* hexagonal magnesium diboride: LDA cell volume per atom 9 A^3/atom; vs experiment: volume 9.68 Å³/atom (diffraction)
* BeZnS2 (P3m1), uniaxial strain ε = -1% along [0001]: LDA electron band mass 0.45 m₀
* 4H-SiC, doped with 10^20 cm⁻³ Al, grown at 2000 °C with anion share 0.5 and 10^−1 bar of hydrogen, annealed at 1200 °C: HSE06 defect energies in mass action (remark: hydrogen from H2 or its compound with the anion, whichever gives it the lower chemical potential) log10 of the p-type carrier density in 1/cm³ 18.91, supersaturation expressed as a chemical potential difference 0.00435 eV
* CdCl2-type nickel dichloride, two-dimensional structure, 2-layer stack: PBE+D3(BJ) energy of cleavage 0.2 J/m2
* NiAs-type ScTe (P63/mmc): GGA-PBEsol cell volume per atom 25 A^3/atom
* CaCd2As2 (P-3m1), in the unit cell of CaZn2As2: GGA-PBE electron band mass 0.08 m₀
* Mn4TaS8 (R-3m): GGA-PBEsol net magnetization 0.1 μB per atom
* CaF2-type nickel disilicide(111), t_film = 15.6 Å: GGA-PBEsol vacuum work function 4.6 eV; vs experiment: NiSi2 (Fm-3m): work function 5.03 eV
* Au3NiSn4 (P-3m1): GGA-PBE DOS within ~0.2 eV of E_F 0.349 states/eV per atom
* CoOsSb4 (C2/m): r²SCAN electronic DOS at the Fermi energy normalised by its emptier-side mean 0.20, mean DOS on the emptier side of the Fermi level 0.38 per eV per atom
* ordered K0.5Li0.5CuTe (P-3m1): r2SCAN+rVV10 ρ 5.22 g/cm^3, E_compound − E_competing phases 46 meV/atom, cohesive energy per atom 3.27 eV per atom
* ordered LiMg0.5Zn0.5 (F-43m): GGA-PBEsol Allen–Dynes logarithmic average frequency 15.2 meV, London magnetic penetration depth of the defect-free crystal 33 nm, clean-limit coherence length 2486 nm, λ × mean-squared phonon energy 221 meV²